First-principles data

formula  symmetry  system  theory  remark  highest optical phonon frequency at Γ [cm^-1]  measured
diamond (C)  -  -  PBE+D3  without LO-TO splitting  1306  highest zone-centre phonon 1332 cm⁻¹ (diamond, single crystal, Raman)
Ti2Pd7  C2/m  -  MACE-MPA-0 (machine-learned potential)  without LO-TO splitting  351  -
Cu4 K1 Nb2 S8 Tl1  No. 6  -  PET-MAD-S 1.6 (machine-learned potential)  without LO-TO splitting  436  -
Br6 Cs2 Ta1  No. 225  -  SevenNet-l3i5 (machine-learned potential)  without LO-TO splitting  188  -
Cs1 H2 I4 K1  No. 97  P = 1 GPa  LDA  without LO-TO splitting  1058  -
K2 Li2 Se1 Te1  No. 99  under uniaxial strain of +2.4% in the [110] direction  PBEsol  without LO-TO splitting  344  -
Na2PbCdCl6  R3  +1.5% uniaxial strain along [1-100], other dimensions held  PBEsol  without LO-TO splitting  242  -
tetragonal YC₂  -  -  HSE06  without LO-TO splitting  1720  -
Au6 Pd1 Ti1  No. 12  -  EAM (force field)  without LO-TO splitting  196  -
Ge1 O4 Zn2  No. 91  -  r2SCAN  without LO-TO splitting  722  Ge1 O4 Zn2 (R-3): highest zone-centre phonon 802 cm⁻¹ (micro-Raman)
C22 F14  No. 12  P = 8 GPa  HSE06+D3  without LO-TO splitting  2402  -
In3 Ru1  No. 136  under uniaxial strain of +1.6% in the [110] direction  PBEsol  without LO-TO splitting  248  -
Ba2Mg2As2O  I4/mmm  -  r2SCAN  without LO-TO splitting  398  -
Hf1 Mg6 O8  No. 225  -  HSE06  without LO-TO splitting  706  -
Ag1 La1 Mg1 Te3  No. 11  -  r2SCAN+rVV10  without LO-TO splitting  207  -
Ag1 Ge1 P1  No. 160  keeping the AgSiP lattice  PET-OMat-S+D3(BJ) (machine-learned potential)  without LO-TO splitting  456  -
InGaSe3  P21/m  -  PET-OMAD-S+D3(BJ) (machine-learned potential)  without LO-TO splitting  273  -
Ni2PbO4  Fd-3m  -  HSE06  without LO-TO splitting  644  -
Ge1 O6 Pd2  No. 12  -  r2SCAN+rVV10  without LO-TO splitting  625  -
C1 O2  No. 60  P = 2 GPa  rVV10  without LO-TO splitting  2317  C1 O2 (alpha-C1 O2 (cubic), Pa-3): highest zone-centre phonon 2344 cm⁻¹ (film, 65 K, infrared transmission spectroscopy)
Ag2 S2 Sr1  No. 164  -  LDA  without LO-TO splitting  272  -
VWAuPt  Pmmm  -  r2SCAN  without LO-TO splitting  219  -
Al1 As1 In2 P2  No. 119  (001) biaxial strain, ε = +1.6%  PBEsol  without LO-TO splitting  384  -
F15 Fe1 Zr3  No. 167  -  r2SCAN+U  without LO-TO splitting  648  -